Computed values

| compound | space group | case | method | remark | result | measured |
|---|---|---|---|---|---|---|
| TeSbI | #156 | - | PET-MAD-S 1.6+D3(BJ) (machine-learned potential) | - | volume 36.1 Å^3/atom | TeSbI (C2/m): volume 34.63 Å³/atom (diffraction) |
| MgLi4TeO6 | #5 | - | hybrid DFT (HSE06) | - | calculated E_g 5.39 eV | - |
| CaGeN | #129 | under uniaxial strain of +1% in the [001] direction | hybrid DFT (HSE06) | - | volume 15.9 Å^3/atom | - |
| InAl3P2SbAs | Amm2 | - | r2SCAN+SOC | doubtful: the gap is so narrow that the bands may be inverted | electron effective mass 0.29 m_e | - |
| Cu5Pd7Y | #44 | - | DFT (r2SCAN) | - | average volume of yttrium atoms by Bader partitioning 14.4 Å³; average volume of palladium atoms by Bader partitioning 16.8 Å³; average volume of copper atoms by Bader partitioning 11.5 Å³ | - |
| MoZr6GdO16 | #97 | - | hybrid DFT (HSE06) | - | calculated E_g 2.44 eV | - |
| β-WP2 | - | +2% biaxial strain in (001), no Poisson relaxation | MS-B86bl | - | D(E) averaged from about 0.2 eV below to about 0.2 eV above E_F 0.193 states/eV per atom; strain energy per atom 17.09 meV per atom; average in-plane stress (σ_xx + σ_yy)/2 (tensile > 0) 9.031 GPa | - |
| Bi2Co2TaSc | #31 | - | DFT (r2SCAN) | - | distance to the convex hull 130 meV per atom; energy of cohesion 4.56 eV per atom; crystal density 11.13 g/cm³; formation energy E_f calculated with spin–orbit coupling (SOC) -0.175 eV per atom | - |
| CaMn3Cl8 | R-3m | at 300 K | r2SCAN+U+rVV10 | - | intragranular κ_lat along the a axis (grain size 100 nm) 2.5 W/(m·K); b-axis κ_ph within one 100 nm crystallite 2.5 W/(m·K); c-axis lattice thermal conductivity of a single 100 nm grain 0.61 W/(m·K) | - |
| SrO | P63mc | on the lattice of BaO | EV93 | - | calculated direct gap E_g,dir 2.766 eV | unstrained SrO (phase not stated): smallest direct gap 5.79 eV (2 K, at X) |
| Sn | #87 | - | DFT (r2SCAN) | - | ⟨q_Bader⟩(Sn) 0.00 e | - |
| Pt2CuO3 | #66 | temperature: 300 | Boltzmann equation in r2SCAN+rVV10 | without scattering by spins | average lattice thermal conductivity at 300 K (r2SCAN+rVV10) 50.9 W/(m·K); minimum over directions of the lattice thermal conductivity κ_l at 300 K from r2SCAN Boltzmann transport 36.97 W/(m·K); κ_ph anisotropy ratio (max/min, 300 K, r2SCAN-BTE) 1.61 | - |
| RhCaSr3O6 | #167 | - | DFT (r2SCAN) | - | zz component of the Sr electric-field-gradient tensor in its principal axis system -6.22 ×10²¹ V/m²; Sr quadrupolar asymmetry parameter η_Q 0.52; unsigned quadrupole coupling constant (QCC) of Sr 45.9 MHz; highest-frequency Sr NQR line 7.48 MHz; zz component of the Ca electric-field-gradient tensor in its principal axis system -5.83 ×10²¹ V/m²; Ca quadrupolar asymmetry parameter η_Q 0.08 | - |
| ScGeSbO6 | #102 | 600 K | DFT (r2SCAN) | - | upper cut-off frequency enclosing 50% of the integrated spectral thermal conductivity κ(ω) for 100 nm grains 116 cm⁻¹; upper cut-off frequency enclosing 90% of the integrated spectral thermal conductivity κ(ω) for 100 nm grains 308 cm⁻¹ | - |
| InBa2N | #63 | - | r2SCAN+rVV10 | - | volume-normalised absorption cross-section of a small spherical particle in water over 400–700 nm 21 μm²/μm³; volume-normalised absorption cross-section of a small spherical particle in water over 700–1350 nm 7.9 μm²/μm³ | - |
| K2IrCuH6 | P-3m1 | - | DFT (r2SCAN) | - | SOC-corrected cohesive energy 2.95 eV per atom | - |